Computed values

- Na4HfMo4O16 (space group I41/a): r²SCAN high-frequency relative permittivity 3.27, frequency of the lowest Γ-point optical mode 72 cm-1, highest Γ-point phonon frequency including LO–TO splitting 963 cm-1
- wurtzite zinc telluride (space group P63mc): r²SCAN high-frequency relative permittivity 7.65, frequency of the lowest Γ-point optical mode 43 cm-1, highest Γ-point phonon frequency including LO–TO splitting 205 cm-1, mean polar phonon frequency 177 cm-1 [measured: ZnTe (F-43m): electronic permittivity 7.28]
- stibnite (antimony sulfide): r²SCAN high-frequency relative permittivity 9.95, frequency of the lowest Γ-point optical mode 20 cm-1, highest Γ-point phonon frequency including LO–TO splitting 350 cm-1, mean polar phonon frequency 55 cm-1 [measured: electronic permittivity 9.5 (along c, 320 K, infrared reflectance)]
- Ca3Mg2P8 (space group C2/m): r²SCAN high-frequency relative permittivity 9.25